First-principles data

At the PBEsol level, rhombohedral InBPSb (R3m) (-1.5% biaxial strain in the (0001) plane) shows a volume per atom of 21 A^3/atom.

As measured, InCu2Zr (Fm-3m) has a volume of 16.15 Å³/atom (diffraction). At the PBEsol level, Heusler InCu$_{2}$Zr shows a volume per atom of 16 A^3/atom.

In the lab, unstrained SiO2 (P3121) shows a volume of 12.56 Å³/atom (diffraction). According to PET-OMat-S (machine-learned potential), alpha-quartz SiO$_{2}$ (+1% biaxial strain in the (0001) plane) has a volume per atom of 14 A^3/atom.

At the r²SCAN+rVV10 level, orthorhombic CuMgGe (Pnma) shows a volume per atom of 16 A^3/atom.

According to r2SCAN, monoclinic Ni$_{2}$NaO$_{4}$ (C2/m) (no spin) has a volume per atom of 11 A^3/atom.

Experiment gives YAlO3 (P63/mmc) a volume of 12.34 Å³/atom (diffraction). At the r²SCAN+rVV10 level, YAlO3 (Pnma) shows a volume per atom of 10 A^3/atom.

Measurements on KH9O5 (P21/c) find a volume of 9.34 Å³/atom (diffraction). At the r²SCAN+rVV10 level, KOH·4H2O (Cm) shows a volume per atom of 8 A^3/atom.

At the r2SCAN level, hexagonal BiSrRbO$_{3}$ (P6$_{3}$) shows a volume per atom of 20 A^3/atom.